DFT results

[r²SCAN] monoclinic Ag₂Hg₂S₂Se₃Si (P2₁): B0 = 48 GPa
[PBEsol] Rh6SnSb (Fm-3m): B0 = 234 GPa
[r²SCAN+rVV10] tetragonal InNi₂Sc₂ (P4/mbm): B0 = 110 GPa
[r²SCAN+rVV10] monoclinic Cl₆Na₃Y (P2₁/c): B0 = 25 GPa
[r²SCAN] MgNi6Al3 (P21/m): B0 = 160 GPa
[r²SCAN+U] monoclinic Mn₃O₁₄P₄Zn (P2₁/c): B0 = 92 GPa
[rev-vdW-DF2] L12 AuCu₃ (Pm3̄m): B0 = 149 GPa; vs measured: bulk modulus = 152 GPa
[r²SCAN+U] orthorhombic MnO₃Sm (Pnma): B0 = 164 GPa; vs measured: bulk modulus = 149 GPa (orthorhombic perovskite, 300 K, synchrotron powder XRD in diamond anvil cell)